First-principles data

| formula | symmetry | system | lab value | functional | remark | top zone-centre optical mode [cm⁻¹] |
|---|---|---|---|---|---|---|
| GaAl3PAs3 | Cm | - | - | r2SCAN+D3(BJ) | without LO-TO splitting | 426 |
| ordered Ga2S2Te0.5Se0.5 | Imm2, no. 44 | - | - | DFT-PBEsol | without LO-TO splitting | 380 |
| CaZnP | C2/m, no. 12 | - | - | PET-OMat-S (machine-learned potential) | without LO-TO splitting | 263 |
| NaP3O8 | C2/m, no. 12 | - | - | DFT-PBEsol | without LO-TO splitting | 1271 |
| RbLiO | Pnma, no. 62 | - | - | DFT-r2SCAN | without LO-TO splitting | 685 |
| ordered Mg0.25Hg0.75S0.5Te0.5 | Pm, no. 6 | +1.6% isotropic strain within the (001) plane | - | SG4 | without LO-TO splitting | 344 |
| Ba4OSe3 | Pmm2, no. 25 | - | - | r2SCAN+rVV10 | has imaginary modes; without LO-TO splitting | 289 |
| TaV2MoO6 | R3 | - | - | DFT-r2SCAN | doubtful; without LO-TO splitting | 688 |
| Sr5Ti5O13 | P-1, no. 2 | - | - | PBEsol+U | without LO-TO splitting | 758 |
| AgAlSiO4 | I-4, no. 82 | - | - | DFT-PBEsol | without LO-TO splitting | 953 |
| stannite Cu2HgGeS4 | I-42m | - | - | DFT-r2SCAN | without LO-TO splitting | 373 |
| Ba2Pd4AuP3 | P-4m2, no. 115 | - | - | SevenNet-l3i5 (machine-learned potential) | without LO-TO splitting | 261 |
| SrYAgTe3 | Cmcm | - | - | r2SCAN+rVV10 | has imaginary modes; without LO-TO splitting | 171 |
| gallium vanadate | I-4, no. 82 | under an applied pressure of 4 GPa | - | DFT-r2SCAN | doubtful: it relaxed to a cell whose proportions differ from the given one's by over 8%; without LO-TO splitting | 912 |
| Ga2GeBi | I-42d | - | - | DFT-PBEsol | without LO-TO splitting | 237 |
| ZrMoZn4 | F-43m, no. 216 | -0.5% isotropic strain within the (111) plane | - | DFT-PBEsol | without LO-TO splitting | 333 |
| BaTm2NiO5 | Immm | - | - | r2SCAN+U | without LO-TO splitting | 806 |
| Zr2TiMo9 | Immm, no. 71 | - | - | DFT-PBEsol | without LO-TO splitting | 284 |
| In6NbSbTe4 | C2/m | - | - | DFT-r2SCAN | without LO-TO splitting | 176 |
| Au2SnTe3 | Cmc2_1, no. 36 | - | - | PET-MAD-S 1.6 (machine-learned potential) | without LO-TO splitting | 173 |
| C2H13B11KNO | C2/m, no. 12 | - | - | r2SCAN+rVV10 | without LO-TO splitting | 3173 |
| elpasolite Na2LiAlH6 | - | - | - | DFT-r2SCAN | has imaginary modes; without LO-TO splitting | 1702 |
| BaCo(SeO3)2 | Pnma, no. 62 | - | - | r2SCAN+U | without LO-TO splitting | 820 |
| Ga5N2AsSb2 | R3m | - | - | PET-OMat-S (machine-learned potential) | without LO-TO splitting | 572 |
| TaPd2Al | P4/mmm, no. 123 | biaxially strained by +2% in the (001) plane, cell otherwise fixed | - | DFT-r2SCAN | without LO-TO splitting | 272 |
| HfMnCoSn | F-43m, no. 216 | - | - | HISS | without LO-TO splitting | 280 |
| SrCoP2O7 | P2_1/c, no. 14 | - | - | r2SCAN+U | without LO-TO splitting | 1169 |
| Au2AgSn | P4/mmm, no. 123 | - | - | MACE-MPA-0 (machine-learned potential) | without LO-TO splitting | 141 |
| double perovskite Sr2InReO6 | - | - | - | DFT-r2SCAN | without LO-TO splitting | 789 |
| moissanite-6H (silicon carbide) | - | - | SiC (3C (zinc blende), F-43m): highest zone-centre phonon = 797.5 cm⁻¹ (292 K, FTIR reflectance) | DFT-HSE06 | without LO-TO splitting | 970 |
| AlNbO4 | Pnc2 | +2.4% uniaxial strain along [100], other dimensions held | - | DFT-PBEsol | without LO-TO splitting | 843 |
| MnInZrF7 | Cmcm, no. 63 | - | - | r2SCAN+U | has imaginary modes; without LO-TO splitting | 585 |